formula & symmetry & case & method & remark & result & experiment \\
\hline
ordered SnSe$_{0.75}$S$_{0.25}$ & Pm & - & r2SCAN and r2SCAN+rVV10 & - & highest linear electro-optical (Pockels) coefficient 4.00 pm/V; max. electro-optic FOM (n³r) 215 pm/V; maximum n³r/ε with ε along the applied field 7.42 pm/V & - \\
C$_{22}$H$_{18}$Br$_{4}$O$_{4}$ & C2/m & - & r2SCAN+rVV10 shifted to the HSE06 gap & - & long-wavelength index of refraction 2.56; optical permittivity ε$_{opt}$ 6.53; Δn (long-wavelength limit) 1.141; 589 nm birefringence 2.720; direct absorption edge (α = 1 μm⁻¹) 0.73 eV & - \\
HfTiN & Cmmm & - & r2SCAN & - & stiffness matrix element C$_{11}$ 371 GPa; stiffness matrix element C$_{12}$ 110 GPa; stiffness matrix element C$_{13}$ 96.4 GPa; stiffness matrix element C$_{22}$ 422 GPa; stiffness matrix element C$_{23}$ 119 GPa; stiffness matrix element C$_{33}$ 433 GPa & - \\
zinc telluride (ZnTe) & - & Al substitutional on Zn next to an Al substitutional on Zn & r2SCAN & - & metastable charge-state transition level (2+/+) referenced to the VBM 1.82 eV; metastable charge-state transition level (+/0) referenced to the VBM 1.06 eV & - \\
marcasite-type ruthenium diarsenide & - & - & r2SCAN & - & ω$_{LO}$,max 311 cm-1 & - \\
RbCrUO$_{6}$ & P2$_{1}$/c & - & HSE06 & - & calculated lowest direct bandgap 3.51 eV; calculated E$_{gap}$ with SO coupling 3.34 eV & - \\
film of P$\bar{3}$m1 Ta$_{2}$C(0001) on P6$_{3}$/mmc Ti$_{3}$SiC$_{2}$(0001) & - & - & r2SCAN+rVV10 & - & shortest distance across the interface 2.69 angstrom; contact potential V$_{c}$ -0.536 eV & - \\
LaRhIrSi$_{2}$ & I$\bar{4}$m2 & - & r2SCAN & - & interband contribution to ε$_{2}$ at 0.5 eV 27; interband contribution to ε$_{2}$ at 0.75 eV 32; interband contribution to ε$_{2}$ at 1 eV 27; interband contribution to ε$_{2}$ at 1.25 eV 19; interband contribution to ε$_{2}$ at 1.5 eV 16; interband contribution to ε$_{2}$ at 2 eV 15 & - \\
TiIr2Ga & I4/mmm & (100) surface, 6.1 Å film & WC & - & electron work function 4.60 eV & - \\
CdSnSbP & I2$_{1}$2$_{1}$2$_{1}$ & - & r2SCAN+rVV10 & - & average phonon wavenumber 153 cm-1; Debye temperature from the mean phonon frequency 293 K; widest phononic band gap 43 cm-1; zero-point energy (ZPE) 28.4 meV per atom; c$_{v}$ at 298 K 0.245 J/(g K) & - \\
VRh$_{2}$Cu & Pmmn & - & r2SCAN & - & vanadium electric field gradient (V$_{zz}$) 0.45 ×10²¹ V/m²; EFG asymmetry (V) 0.68; abs(C$_{Q}$) for V 0.571 MHz; highest ν$_{NQR}$(V) 0.116 MHz; rhodium electric field gradient (V$_{zz}$) -3.94 ×10²¹ V/m²; EFG asymmetry (Rh) 0.10 & - \\
CaFeOS & Cmc21 & - & r2SCAN & - & calculated bandgap energy 0.64 eV & CaFeOS (polar hexagonal layered, CaZnOS type, P63mc): band gap = 1.43 eV (powder, diffuse reflectance UV-visible spectroscopy) \\
BeZn4SSe4 & R3m & - & PET-OMat-S (machine-learned potential) & without LO-TO splitting & highest optical phonon frequency at Γ 513 cm-1 & - \\
YRh$_{2}$Zn$_{3}$ & P6/mmm & neutral Rh vacancy, 36-atom cell, chemical potentials of the pure elements & HSE06 & doubtful: it includes the strain energy of another functional's geometry & E$_{form}$ 1.74 eV & - \\
Ba$_{2}$CaSnS$_{4}$ & P2/m & - & r2SCAN+rVV10 & - & hole effective mass at 6° from the normal to the ab plane 0.44 m_0; hole eff. mass (6° from a) 0.84 m_0; effective mass of holes in the b direction 0.97 m_0 & - \\
ferroelectric orthorhombic hafnium oxide & - & interstitial H next to a F substitutional on O & r2SCAN & - & charge-state transition level (2+/0) referenced to the VBM 2.99 eV; charge-state transition level (0/2−) referenced to the VBM 4.52 eV & - \\
Zr2IrPdCu2Al2 & P-4m2 & - & r2SCAN & - & zirconium electric field gradient (V$_{zz}$) 2.43 ×10²¹ V/m²; EFG asymmetry (Zr) 0.92; abs(C$_{Q}$) for Zr 10.3 MHz; highest ν$_{NQR}$(Zr) 2.77 MHz; palladium electric field gradient (V$_{zz}$) -1.18 ×10²¹ V/m²; EFG asymmetry (Pd) 0.00 & - \\
Y4FeGa12 & Im-3m & - & r2SCAN & - & average second-order on-site IFC of Y atoms 130 N/m; average second-order on-site IFC of Fe atoms 136 N/m; average second-order on-site IFC of Ga atoms 83 N/m & - \\
MgCdPd4Ga2 & P4/mmm & - & PBEsol & without LO-TO splitting & highest optical phonon frequency at Γ 289 cm-1 & - \\
Ca3Al5 & Cmcm & - & r2SCAN & - & aluminum 3p occupation number per atom 2.7; occupied Al 3p band centre relative to E$_{F}$ -2.32 eV & - \\
Sc3Rh4Cu & R-3m & - & r2SCAN & - & average volume per atom 15.4 A^3/atom & - \\
ScMnSn & P$\bar{6}$2m & - & r2SCAN & - & calculated E$_{gap}$ with SO coupling 0.00 eV & - \\
BiP$_{2}$O$_{6}$ & Cmcm & - & r2SCAN & - & DOS at the Fermi level 0.050 per eV per atom & - \\
Ca$_{2}$NiSi & Amm2 & - & r2SCAN & - & bare Drude plasma energy 2.76 eV; smallest principal value of unscreened ħω_p 1.48 eV; lowest plasmon energy 12.13 eV; total solar absorptance of an opaque surface 54 %; luminous transmittance of a 10 nm thick film 43 %; energy width ΔE of the hyperbolic window 0.54 eV & - \\
La$_{6}$C$_{2}$O$_{2}$N & C2/m & - & r2SCAN & - & stiffness matrix element C$_{46}$ 1.5 GPa & - \\
HfMn$_{2}$P$_{2}$ & - & thin film exposing the (100) face, with a thickness of about 8 Å, orientation given in the ordered crystal's own axes & PBEsol & - & electron work function 4.50 eV & - \\
ScMg2Ag8 & C2/m & - & r2SCAN & - & perceptual lightness L* 86; redness (a*) 1; b* 1; chroma C* 1 & - \\
MgZn$_{2}$S$_{3}$ & Imm2 & free carriers (electrons) & r2SCAN+SOC & - & Seebeck coefficient at room temperature and a carrier concentration of 1e+18 cm⁻³ -304 μV/K; Seebeck coefficient at room temperature and a carrier concentration of 1e+19 cm⁻³ -129 μV/K; Seebeck coefficient at room temperature and a carrier concentration of 1e+20 cm⁻³ -34 μV/K & - \\
Cu2ZnSiSe4 & I-42m & at 300 K & r2SCAN & - & lattice contribution to the thermal conductivity 5.6 W/mK; isotopically pure lattice thermal conductivity 5.7 W/mK; lattice thermal conductivity κ$_{L}$ for 100 nm grains 2.4 W/mK; thermal diffusivity due to phonons 3.1 mm²/s; heat capacity at constant volume (C$_{v}$) 1.83 MJ/(m³ K); specific-heat-weighted anharmonic phonon linewidth in percent of frequency 2.2 & - \\
RbNaPtH6 & P312 & - & r2SCAN & - & in-plane (ab) hole effective mass 1.5 m_0; m$_{h}$* (∥ c) 4.2 m_0 & - \\
La$_{2}$PdAs & Cmcm & - & r2SCAN+rVV10 & - & volume-normalized absorption cross section of a small nanosphere in water (400–700 nm) 16 μm²/μm³; volume-normalized absorption cross section of a small nanosphere in water (700–1350 nm) 7.7 μm²/μm³ & - \\
Pb$_{2}$CuPaS$_{5}$ & Cmc2$_{1}$ & - & r2SCAN & - & electron DOS effective mass 11 m_0; N$_{C}$ (300 K) 9.1e+20 cm⁻³; CB1–CB2 separation 0.00 eV; hole effective mass m$_{p}$* 1.4 m_0; valence band DOS mass 2.2 m_0; valence-band effective DOS at room temperature 8.1e+19 cm⁻³ & - \\